Computed values

We ran PBEsol+DMFT on HfCr2N [Amm2] and found that its highest long-lived on-site d-electron moment in the paramagnetic (PM) phase is 2.340 μB and its largest unscreened (instantaneous) d-shell local moment is 2.998 μB.
When Y2Rh5ZnGe2 [P4/mbm] is calculated with r2SCAN, the bare Drude plasma energy is 2.83 eV, the minimum unscreened ħω_p over polarizations is 1.69 eV, the lowest plasmon energy is 12.62 eV, the localized surface plasmon resonance quality factor −ε1/ε2 at 633 nm is 0.12, the solar-weighted absorptance of an optically thick sample is 43 % and the visible light transmittance of a 10 nm film is 27 %.
When antiperovskite Co4N (pressure: 16 GPa) is calculated with r2SCAN, the net magnetization is 1.32 Bohr magnetons per atom.
When an Al-on-Si substitution neighboring an interstitial H atom (Al_Si–H_i) in 4H-SiC is calculated with HSE06, the Eb (positive = bound) for Fermi level at the valence band maximum is 1.08 eV, the Eb (positive = bound) for Fermi level in the middle of the gap is 1.24 eV, the Eb (positive = bound) for Fermi level at the conduction band minimum is -0.39 eV and the Eb (positive = bound) for neutral defects is 3.42 eV.
In the lab, unstrained GeCu2O4 (I41/amd) shows an ordered moment of 0.89 μB (for Cu, 2 K, neutron powder diffraction). When GeCu2O4 [C2/c] (uniaxial strain ∥ [100]: +2.4%, transverse dimensions constant) is calculated with r²SCAN+D3(BJ), the largest single-site spin moment (m_max) is 0.683 μB.
When C on W's site in WO3 [P21/c] is calculated with r²SCAN with HSE06 band edges, the no. of unpaired electrons for defect charge +2 is 2 and the no. of unpaired electrons for defect charge -2 is 0.00.
When SrSnTa2O7 [I-4m2] is calculated with r2SCAN, the Ta-site Vzz is -6.91 ×10²¹ V/m², the EFG asymmetry (Ta) is 0.43, the abs(CQ) for Ta is 530 MHz and the highest NQR transition frequency for Ta is 111 MHz.
When SiC2N4 [Pn-3m] (+3% biaxial strain in the (001) plane, other dimensions held) is calculated with HSE06, the calculated band gap is 5.53 eV.
We ran HSE06 on Pt2CuLi [Fm-3m] (remark: without LO-TO splitting) and found that its highest optical phonon frequency at Γ is 428 1/cm.
When Ni4PdAlP [P4/mmm] is calculated with r2SCAN, the width of the energy range where the principal components of Re ε differ in sign is 0.00 eV and the mean ε2 over 800–2500 nm (interband only, no Drude term) is 44.
When Rb2S2 [Immm] is calculated with r²SCAN+rVV10, the mean on-site force constant Φii of Rb is 34 N/m and the mean on-site force constant Φii of S is 99 N/m.
When CaMnRhP2 [I-4m2] is calculated with HSE06, the atomic volume is 15.1 Å³/atom.
We ran r²SCAN+rVV10 on MgHgTe2 [R3m] (calculated at 300 K) and found that its single-grain lattice thermal conductivity κl (a axis, 100 nm grain) is 1.3 W m⁻¹ K⁻¹, its b-axis lattice thermal conductivity of a single 100 nm grain is 1.3 W m⁻¹ K⁻¹ and its phonon thermal conductivity in the c direction inside one 100 nm grain is 0.59 W m⁻¹ K⁻¹.
Experiment gives MgGeO3 (Pbca) an optical gap of 5.68 eV (polycrystal, 295 K, diffuse reflectance). When post-perovskite MgGeO3 [Cmcm] is calculated with DD-RSH-CAM with spin-orbit coupling, the calculated band gap is 6.24 eV.
We ran r2SCAN on the dilute limit of Sc doping in MoRu3 [P-6m2] (remark: it replaces Ru; with a chemical potential of -0.04 eV for the replaced atom) and found that its dissolution energy from the elemental solute is -0.66 eV.
When RbLu(SO4)2 [P2/c] is calculated with r²SCAN + spin-orbit coupling, the electronic band gap at the r2SCAN+SOC level is 6.79 eV.